Simulation summary

1. ordered Si0.5Ge0.5O2 (Pnc2, orthorhombic): optB86b-vdW average volume per atom 8.6 Å³/atom
2. V6CuTeSe (P-6, hexagonal): SevenNet-l3i5 (machine-learned potential) (remark: doubtful: it relaxed to a cell whose proportions differ from the given one's by over 8%) average volume per atom 14.7 Å³/atom
3. AgSc5S8 (F-43m, cubic): DFT-r2SCAN average volume per atom 22.1 Å³/atom
4. SrAg2O3 (Pmmn, orthorhombic): DFT-r2SCAN average volume per atom 15.4 Å³/atom
5. Tl2BaWF8 (P-1, triclinic): r²SCAN+U average volume per atom 18.9 Å³/atom
6. Ca2BiBr (R-3m, rhombohedral): optB88-vdW average volume per atom 33.1 Å³/atom
7. C15H26O3S (P1, triclinic), at 1.5 GPa: r²SCAN+D3(BJ) average volume per atom 7.3 Å³/atom [measured: C15H26O3S (P1) at ambient pressure: volume = 8.56 Å³/atom (293 K, diffraction)]
8. MgPb2SnSe4 (C2/m, monoclinic), at 3 GPa: MACE-MPA-0 (machine-learned potential) average volume per atom 25.8 Å³/atom
9. Lu2CI2 (R-3m, rhombohedral): HSE06+D3 average volume per atom 24.2 Å³/atom
10. Zr4AsC2S (P-6m2, hexagonal): MACE-MPA-0 (machine-learned potential) average volume per atom 16.0 Å³/atom
11. Ti2HfBi (P4/mmm): PET-OMat-S (machine-learned potential) average volume per atom 20.3 Å³/atom
12. KScSe2 (P-3m1): DFT-HSE06 average volume per atom 26.4 Å³/atom
13. Ca4CoN4 (I4/m, tetragonal): DFT-r2SCAN average volume per atom 14.8 Å³/atom
14. MnPd4Au (C2/m, monoclinic): DFT-r2SCAN average volume per atom 15.3 Å³/atom
15. Ga2TiS5 (P-1, triclinic): r²SCAN+rVV10 average volume per atom 21.0 Å³/atom
16. Eu5Pd2 (C2/c, monoclinic): PET-OMat-S (machine-learned potential) average volume per atom 32.5 Å³/atom